Calculated properties

[r²SCAN+rVV10] CaInSb [Cmcm]: hull distance = 0.0 meV atom⁻¹, energy of cohesion = 3.34 eV/atom, N(EF) = 0.06 per eV per atom, band value of the electronic specific heat coefficient = 0.45 mJ/(mol K²), density = 4.99 g cm⁻³, formation energy per atom including spin-orbit coupling = -0.793 eV/atom
[r²SCAN+rVV10] In4BiTe2 [I41/amd]: hull distance = 124 meV atom⁻¹, energy of cohesion = 2.73 eV/atom, N(EF) = 0.43 per eV per atom, band value of the electronic specific heat coefficient = 7.14 mJ/(mol K²), density = 6.77 g cm⁻³, formation energy per atom including spin-orbit coupling = -0.135 eV/atom
[r2SCAN] AgAuInPd [F4̄3m]: hull distance = 41 meV atom⁻¹, energy of cohesion = 3.48 eV/atom, N(EF) = 0.31 per eV per atom, band value of the electronic specific heat coefficient = 2.88 mJ/(mol K²), density = 12.52 g cm⁻³, formation energy per atom including spin-orbit coupling = -0.285 eV/atom
[r2SCAN] Al₂MgSc₆ [P4₂/mnm]: hull distance = 86 meV atom⁻¹, energy of cohesion = 3.85 eV/atom, N(EF) = 0.81 per eV per atom, band value of the electronic specific heat coefficient = 17.28 mJ/(mol K²), density = 2.92 g cm⁻³
[r2SCAN] ScZr₃ [Pmm2]: hull distance = 17 meV atom⁻¹, energy of cohesion = 5.27 eV/atom, N(EF) = 0.71 per eV per atom, band value of the electronic specific heat coefficient = 6.72 mJ/(mol K²), density = 5.60 g cm⁻³
[r2SCAN] Rh5SnP [P4/mmm]: hull distance = 67 meV atom⁻¹, energy of cohesion = 5.30 eV/atom, N(EF) = 0.72 per eV per atom, band value of the electronic specific heat coefficient = 11.90 mJ/(mol K²), density = 10.76 g cm⁻³, formation energy per atom including spin-orbit coupling = -0.456 eV/atom
[r2SCAN] La4Pd12Ag [Im-3m]: hull distance = 9 meV atom⁻¹, energy of cohesion = 4.75 eV/atom, N(EF) = 0.24 per eV per atom, band value of the electronic specific heat coefficient = 9.5 mJ/(mol K²), density = 9.93 g cm⁻³
[r2SCAN] Co₃Si₇Y [R3̄c]: hull distance = 56 meV atom⁻¹, energy of cohesion = 5.08 eV/atom, N(EF) = 0.17 per eV per atom, band value of the electronic specific heat coefficient = 4.3 mJ/(mol K²), density = 5.27 g cm⁻³
[r2SCAN] ordered Zr₀.₅Ti₁.₅Bi [C2/m]: hull distance = 103 meV atom⁻¹, energy of cohesion = 4.26 eV/atom, N(EF) = 0.50 per eV per atom, band value of the electronic specific heat coefficient = 3.57 mJ/(mol K²), density = 7.65 g cm⁻³, formation energy per atom including spin-orbit coupling = -0.179 eV/atom
[r2SCAN] AsGdS [Pnma]: hull distance = 0.0 meV atom⁻¹, energy of cohesion = 5.06 eV/atom, N(EF) = 0.002 per eV per atom, band value of the electronic specific heat coefficient = 0.012 mJ/(mol K²), density = 6.85 g cm⁻³
[r2SCAN] FeGeMn₂N [P4/mmm]: hull distance = 90 meV atom⁻¹, energy of cohesion = 4.22 eV/atom, N(EF) = 0.34 per eV per atom, band value of the electronic specific heat coefficient = 3.95 mJ/(mol K²), density = 6.87 g cm⁻³
[r2SCAN] Ag2CuPuO6 [C2/m]: hull distance = 77 meV atom⁻¹, energy of cohesion = 4.23 eV/atom, N(EF) = 0.24 per eV per atom, band value of the electronic specific heat coefficient = 5.5 mJ/(mol K²), density = 7.85 g cm⁻³, formation energy per atom including spin-orbit coupling = -1.290 eV/atom
[r2SCAN] Cr₂Ir₈Ni [C2/m]: hull distance = 80 meV atom⁻¹, energy of cohesion = 6.35 eV/atom, N(EF) = 0.92 per eV per atom, band value of the electronic specific heat coefficient = 23.9 mJ/(mol K²), density = 18.83 g cm⁻³, formation energy per atom including spin-orbit coupling = -0.114 eV/atom
[r2SCAN] NiSi₃Y₃ [C2/m]: hull distance = 31 meV atom⁻¹, energy of cohesion = 5.30 eV/atom, N(EF) = 0.58 per eV per atom, band value of the electronic specific heat coefficient = 9.59 mJ/(mol K²), density = 4.93 g cm⁻³
[r2SCAN] Pu3Au4Al2 [C2/m]: hull distance = 0.0 meV atom⁻¹, energy of cohesion = 4.07 eV/atom, N(EF) = 0.83 per eV per atom, band value of the electronic specific heat coefficient = 17.73 mJ/(mol K²), density = 13.17 g cm⁻³, formation energy per atom including spin-orbit coupling = -0.673 eV/atom
[r2SCAN] Sr8Y [I4/mmm]: hull distance = 87 meV atom⁻¹, energy of cohesion = 1.97 eV/atom, N(EF) = 0.90 per eV per atom, band value of the electronic specific heat coefficient = 19.17 mJ/(mol K²), density = 2.75 g cm⁻³
[r2SCAN] CuSiTh [P6̄m2]: hull distance = 0.0 meV atom⁻¹, energy of cohesion = 5.51 eV/atom, N(EF) = 0.60 per eV per atom, band value of the electronic specific heat coefficient = 4.26 mJ/(mol K²), density = 8.87 g cm⁻³, formation energy per atom including spin-orbit coupling = -0.687 eV/atom
[r2SCAN] BaInMgSn₂ [I4̄m2]: hull distance = 21 meV atom⁻¹, energy of cohesion = 3.04 eV/atom, N(EF) = 0.37 per eV per atom, band value of the electronic specific heat coefficient = 4.35 mJ/(mol K²), density = 5.62 g cm⁻³, formation energy per atom including spin-orbit coupling = -0.505 eV/atom
[r²SCAN+rVV10] BaSrPtGe [R3m]: hull distance = 101 meV atom⁻¹, energy of cohesion = 4.34 eV/atom, N(EF) = 0.46 per eV per atom, band value of the electronic specific heat coefficient = 4.32 mJ/(mol K²), density = 5.74 g cm⁻³, formation energy per atom including spin-orbit coupling = -0.734 eV/atom
[r2SCAN] ytterbium (Yb) [Fm3̄m]: hull distance = 24 meV atom⁻¹, energy of cohesion = 2.02 eV/atom, N(EF) = 0.75 per eV per atom, band value of the electronic specific heat coefficient = 1.78 mJ/(mol K²), density = 8.18 g cm⁻³, formation energy per atom including spin-orbit coupling = 0.000 eV/atom; vs observed: cohesive energy = 152.09 kJ/mol (sublimation enthalpy to atoms at 298 K), Sommerfeld coefficient = 2.9 mJ/(mol K²), density = 6.98 g/cm³ (fcc)
[r2SCAN] AgGdSi [P6̄2m]: hull distance = 0.0 meV atom⁻¹, energy of cohesion = 4.44 eV/atom, N(EF) = 0.10 per eV per atom, band value of the electronic specific heat coefficient = 0.72 mJ/(mol K²), density = 7.95 g cm⁻³
[r2SCAN] IrNi₂Sr₂ [Immm]: hull distance = 46 meV atom⁻¹, energy of cohesion = 4.13 eV/atom, N(EF) = 0.57 per eV per atom, band value of the electronic specific heat coefficient = 6.70 mJ/(mol K²), density = 7.71 g cm⁻³, formation energy per atom including spin-orbit coupling = -0.121 eV/atom
[r2SCAN] Ba₂CeO₆Rh [Fm3̄m]: hull distance = 0.0 meV atom⁻¹, energy of cohesion = 5.72 eV/atom, N(EF) = 0.42 per eV per atom, band value of the electronic specific heat coefficient = 10.0 mJ/(mol K²), density = 6.86 g cm⁻³
[r2SCAN] Y6Mg5Ag [Cmmm]: hull distance = 18 meV atom⁻¹, energy of cohesion = 3.14 eV/atom, N(EF) = 1.04 per eV per atom, band value of the electronic specific heat coefficient = 29.4 mJ/(mol K²), density = 3.90 g cm⁻³
[r2SCAN] La8Ga2Bi [C2/m]: hull distance = 67 meV atom⁻¹, energy of cohesion = 4.04 eV/atom, N(EF) = 0.97 per eV per atom, band value of the electronic specific heat coefficient = 25.2 mJ/(mol K²), density = 6.98 g cm⁻³, formation energy per atom including spin-orbit coupling = -0.452 eV/atom
[r2SCAN] NbNi₆Sc [Pmm2]: hull distance = 31 meV atom⁻¹, energy of cohesion = 5.11 eV/atom, N(EF) = 0.47 per eV per atom, band value of the electronic specific heat coefficient = 8.80 mJ/(mol K²), density = 8.29 g cm⁻³
[r²SCAN+rVV10] RbAgSnTe3 [P21/m]: hull distance = 48 meV atom⁻¹, energy of cohesion = 2.96 eV/atom, N(EF) = 0.09 per eV per atom, band value of the electronic specific heat coefficient = 1.32 mJ/(mol K²), density = 5.67 g cm⁻³, formation energy per atom including spin-orbit coupling = -0.464 eV/atom
[r2SCAN] La2MgAg3In4 [P-4m2]: hull distance = 46 meV atom⁻¹, energy of cohesion = 3.19 eV/atom, N(EF) = 0.58 per eV per atom, band value of the electronic specific heat coefficient = 13.6 mJ/(mol K²), density = 7.25 g cm⁻³
[r2SCAN] Ni3Ti-type HfPd₃: hull distance = 0.0 meV atom⁻¹, energy of cohesion = 5.55 eV/atom, N(EF) = 0.15 per eV per atom, band value of the electronic specific heat coefficient = 1.44 mJ/(mol K²), density = 13.1 g cm⁻³, formation energy per atom including spin-orbit coupling = -0.881 eV/atom; vs observed: formation enthalpy = -354 kJ/mol
[r2SCAN] LaNi₄Sn₂Y [P6̄m2]: hull distance = 71 meV atom⁻¹, energy of cohesion = 4.62 eV/atom, N(EF) = 0.68 per eV per atom, band value of the electronic specific heat coefficient = 12.88 mJ/(mol K²), density = 7.71 g cm⁻³, formation energy per atom including spin-orbit coupling = -0.471 eV/atom
[r2SCAN] AlAuIn [P4/nmm]: hull distance = 22 meV atom⁻¹, energy of cohesion = 3.51 eV/atom, N(EF) = 0.28 per eV per atom, band value of the electronic specific heat coefficient = 1.95 mJ/(mol K²), density = 9.10 g cm⁻³, formation energy per atom including spin-orbit coupling = -0.409 eV/atom
[r2SCAN] Cu₆HfSi₂ [P4/mmm]: hull distance = 48 meV atom⁻¹, energy of cohesion = 4.55 eV/atom, N(EF) = 0.33 per eV per atom, band value of the electronic specific heat coefficient = 7.02 mJ/(mol K²), density = 8.80 g cm⁻³, formation energy per atom including spin-orbit coupling = -0.210 eV/atom